First-principles data

- trigonal CsKNaSb (space group P-3m1): r²SCAN+rVV10 vibrational entropy (50 K) 41.6 J/(mol K), vibrational entropy (100 K) 93.2 J/(mol K), vibrational entropy (200 K) 156.8 J/(mol K), vibrational entropy (298 K) 195.6 J/(mol K), vibrational entropy (600 K) 264.8 J/(mol K), vibrational entropy (1000 K) 315.6 J/(mol K)
- MgFeSiO4 olivine: r²SCAN+U vibrational entropy (50 K) 3.5 J/(mol K), vibrational entropy (100 K) 20.3 J/(mol K), vibrational entropy (200 K) 66.5 J/(mol K), vibrational entropy (298 K) 109.2 J/(mol K), vibrational entropy (600 K) 207.9 J/(mol K), vibrational entropy (1000 K) 291.2 J/(mol K)
- vacancy-ordered double perovskite rubidium hexachlorotellurate (Rb2TeCl6): r²SCAN+rVV10 vibrational entropy (50 K) 85.5 J/(mol K), vibrational entropy (100 K) 185.4 J/(mol K), vibrational entropy (200 K) 317.7 J/(mol K), vibrational entropy (298 K) 402.3 J/(mol K), vibrational entropy (600 K) 556.2 J/(mol K), vibrational entropy (1000 K) 670.5 J/(mol K)
- CoSO4 (space group Pnma): r²SCAN+U vibrational entropy (50 K) 6.0 J/(mol K), vibrational entropy (100 K) 25.2 J/(mol K), vibrational entropy (200 K) 66.6 J/(mol K), vibrational entropy (298 K) 100.8 J/(mol K), vibrational entropy (600 K) 180.6 J/(mol K), vibrational entropy (1000 K) 249.6 J/(mol K); vs experiment: CoSO4 (Cmcm): standard entropy 110.6 J/(mol K) (powder, 298.15 K, adiabatic calorimetry)